r²SCAN+D4 predicts that PtSe2 (R-3m) has a highest vibration at Γ, without the longitudinal shift of 231 cm⁻¹, a frequency of the strongest Raman line of 178 cm⁻¹, a scattering efficiency of the strongest Raman line above 50 cm⁻¹ of 25856.0 10⁻⁹ per cm and steradian, a scattering efficiency of all the Raman lines above 50 cm⁻¹, longitudinal ones aside of 42522.6 10⁻⁹ per cm and steradian and a share of the strongest Raman line in the area of all above 50 cm⁻¹, longitudinal ones aside of 61 %.

vdW-DF-cx predicts that RuSi₂ (Fm-3m) has a lowest optical phonon at the zone centre (negative if imaginary) of 252.9 cm⁻¹.

DFT-PBE predicts that Cu₃Li₈Sb₄ (P-43m) has a volume of 16.8 Å³ per atom.

rev-vdW-DF2 predicts that NaH₃SSe (Pmc2₁) has a volume of 18.0 Å³ per atom.

r²SCAN+rVV10 with independent particles and HSE06's gap, at long wavelengths predicts that calcium fluoride hydride (Pnma) (gap: HSE06, wavelength: 589, thickness: 500) has a long-wave refractive index by independent particles of 1.70 and a long-wave birefringence by independent particles of 0.012.

DFT-PBE gives MnNiZn (P4mm) a largest atomic moment of 3.41 μB, a magnetisation of 0.00 T, a size of the spin polarisation at Fermi level of 0.0 % and a lead of parallel spins over the best other order of -38 meV per magnetic atom.

DFT (LDA) gives B3 magnesium monosulfide a theoretical band gap of 3.22 eV.

r²SCAN with independent particles and HSE06's gap, at 589 nm predicts that LiMg2TcN4 (Pnma) has a birefringence at 589 nm, if that lies below the direct gap of 0.058 and a refractive index at 589 nm, if that lies below the direct gap of 2.57.

r²SCAN+rVV10 gives Al₂Sr₃O₅Cl₂ (I4/mmm) a volume of 14.5 Å³ per atom. In experiments on Al2Sr3O5Cl2 (P212121), the volume is 17.43 Å³/atom (diffraction).

r²SCAN+U+rVV10 predicts that VCrBr₄ (C2/c) has a density of 4.49 g/cm³ and an energy above competing phases of 6 meV/atom.

DFT-r2SCAN gives RhTcZr₂Sb₂ (P-4m2) a net moment of 0.00 μB per atom.

r²SCAN+rVV10 predicts that HgZnPo2 (I-42d) has an energy of formation of -0.14 eV per atom.